formula & space group & case & theory & remark & result & experiment \\
\hline
Li$_2$Be(NH$_2$)$_4$ & C2 & - & hybrid DFT (HSE06) & - & magnetic moment per atom 0.00 μB per atom & - \\
La$_2$GeI$_2$ & P$\bar{3}$m1 & - & r2SCAN+rVV10 & - & exfoliation energy (E$_{exf}$) 12.1 meV/Å^2 & - \\
NaAg$_2$BiO$_4$ & P2/c & temperature: 300 & Boltzmann equation in r2SCAN & - & average κ$_L$ at 300 K (BTE, r2SCAN) 1.06 W/(m K) & - \\
KAgZnTe$_2$ & I$\bar{4}$m2 & - & hybrid DFT (HSE06) & - & calculated E$_{gap}$ 1.56 eV & - \\
PdPtSi & C2/m & - & DFT (PBEsol) & - & E$_{form}$ -0.72 eV/atom & - \\
bcc elemental lithium & - & at 2 GPa & DFT (PBEsol) & - & density of states within about 0.2 eV of the Fermi energy 0.468 states/eV per atom; mean carrier speed at the Fermi energy 8.268 10⁵ m/s; isotropically averaged Drude plasma energy 6.985 eV; ρ × λ (directional average) 8.691 10⁻¹⁶ Ω m² & Li (Im-3m) at ambient pressure: plasma energy 6.4 eV (by fitting optical data) \\
Na$_2$SnO$_3$ (disodium tin trioxide) & C2/m & - & DFT (r2SCAN) & without LO-TO splitting & maximum zone-center phonon frequency (no LO-TO splitting) 566 cm⁻¹ & - \\
Al4SiP2S & I-42m & - & HSE06+D3 & - & volume 20.4 Å³/atom & - \\
ordered PdI0.5Cl1.5 & P1 & - & r2SCAN+rVV10 & - & theoretical density 5.02 g/cm^3; E$_{compound}$ − E$_{competing}$ phases 23 meV/atom; cohesive energy E$_c$ 2.96 eV/atom & - \\
LiAg$_7$ & Fm$\bar{3}$m & - & GFN1-xTB (tight binding) & - & compression modulus 94 GPa & - \\
CaThIr$_2$P$_2$ & P$\bar{3}$m1 & - & DFT (r2SCAN) & - & theoretical density 10.00 g/cm^3; cohesive energy E$_c$ 6.04 eV/atom; Fermi-level density of states 0.673 per eV per atom & - \\
IrSeBr & C2/m & - & hybrid DFT (HSE06) & - & calculated E$_g$^dir 1.80 eV & - \\
K$_2$CaCrCl$_6$ & P$\bar{1}$ & - & r2SCAN+rVV10 & - & largest atomic magnetic moment 3.39 Bohr magnetons; magnetic polarization J 0.00 T; energetic preference for ferromagnetism over the lowest-lying alternative ordering -6 meV per magnetic atom & - \\
PdCuSn$_2$ & P$\bar{3}$m1 & - & DFT (r2SCAN) & - & wavenumber of the lowest-lying optical phonon at the Brillouin zone centre (negative if imaginary) 116.4 cm⁻¹ & - \\
CuNiO$_2$ & R$\bar{3}$m & - & DFT (r2SCAN) & - & largest atomic magnetic moment 1.08 Bohr magnetons; magnetic polarization J 0.28 T; absolute value of the spin polarization at E$_F$ 100 %; energetic preference for ferromagnetism over the lowest-lying alternative ordering 26 meV per magnetic atom & - \\
RbTl$_3$Ga$_4$Se$_4$Te$_4$ & C222 & - & DFT-LDA & - & harmonic mean of the directional hole effective masses 0.453 m0 & - \\